First-principles data

| compound | space group | case | theory | result | measured |
|---|---|---|---|---|---|
| Mn(OH)Br | P63mc | - | HSE06 hybrid DFT | calculated minimum vertical gap between the valence and conduction bands 3.65 eV | - |
| EuBi3O4Cl4 | Pmm2 | - | r²SCAN+rVV10 | avg. Bader charge (Eu) 2.07 e; avg. Bader charge (Bi) 1.94 e; avg. Bader charge (O) -1.25 e; avg. Bader charge (Cl) -0.72 e | - |
| K2SrVB5O12 | P21 | - | r2SCAN meta-GGA | V/N 13.1 A^3/atom | volume = 12.98 Å³/atom (296 K, diffraction) |
| CdAlAsTe | R3m | - | r2SCAN meta-GGA | average electron effective mass 0.10 m_0 | - |
| CoVS2 | Pnma | - | r2SCAN meta-GGA | EFG tensor eigenvalue V_zz for Co 5.41 ×10²¹ V/m²; asymmetry parameter of the electric field gradient at Co 0.90; unsigned quadrupole coupling constant (QCC) of Co 55.0 MHz; highest Co NQR frequency 10.8 MHz; EFG tensor eigenvalue V_zz for V 2.02 ×10²¹ V/m²; asymmetry parameter of the electric field gradient at V 0.85 | - |
| Ta2Mo3 | I4/mmm | - | r²SCAN+SOC | density of states N(E) averaged over approximately E_F ± 0.2 eV 0.513 states/eV per atom | - |
| Sr2GeO4 | Fddd | Sr vacancy | r²SCAN with HSE06 band edges | 300 K emission peak width (FWHM) for capture of a CBM electron by the -1 charge state 0.68 eV | - |
| Ca3InN3 | Cmcm | - | r2SCAN meta-GGA | mean on-site interatomic force constant (IFC) for Ca 121 N/m; mean on-site interatomic force constant (IFC) for In 209 N/m; mean on-site interatomic force constant (IFC) for N 140 N/m | - |